r2SCAN gives Ru2CoPt4Cu (space group P4/mmm) (-1.5% biaxial strain in the (001) plane) (remark: doubtful) a mean atomic volume of 14.0 Å^3/atom. r2SCAN+rVV10 predicts that BiSe2 (space group C2/m) (at 600 K) has a Λ_median of heat-carrying phonons of 10 nm, a median group velocity of heat-carrying phonons of 1.5 km/s and a median phonon scattering time for heat-carrying modes of 6.6 ps. r2SCAN+U gives trigonal UV2O6 (space group P-31m, no. 162) a V_zz at the V nucleus of 7.06 ×10²¹ V/m², an EFG asymmetry parameter η at the V site of 0.00, a magnitude of the V quadrupole coupling constant of 8.88 MHz, a highest V NQR frequency of 1.90 MHz, a V_zz at the O nucleus of -3.18 ×10²¹ V/m² and an EFG asymmetry parameter η at the O site of 0.81. r2SCAN gives CdSe (space group Fm-3m) (+2% biaxial strain in the (001) plane, other dimensions held) a frequency of the lowest Γ-point optical mode (negative values denote imaginary frequencies) of 56.79 cm^-1. r2SCAN+rVV10 gives monoclinic C12H16N2O4S2 (space group P21, no. 4) an effective hole mass parallel to b of 16 m₀. r2SCAN+rVV10 predicts that a chemically disordered alloy of GexPb1−xSe (x = 0.625) (space group Pnma, no. 62) has an enthalpy of mixing of 24.9 meV/atom, an interaction parameter Ω of 0.213 eV per shared site, a mass per unit volume of 6.51 g/cc and a relative volume deviation from Vegard's law of 0.6 %. Experimentally, BiSCl (Pnma) has a formation enthalpy of -207.5 kJ/mol (powder, 298 K, decomposition pressure measurements). PBE+D3 predicts that demicheleite-(Cl) (BiSCl) has an E_f of -0.76 eV per atom. HSE06 gives tetragonal SrEuH2Cl2 (space group P4mm, no. 99) a calculated band gap of 2.66 eV.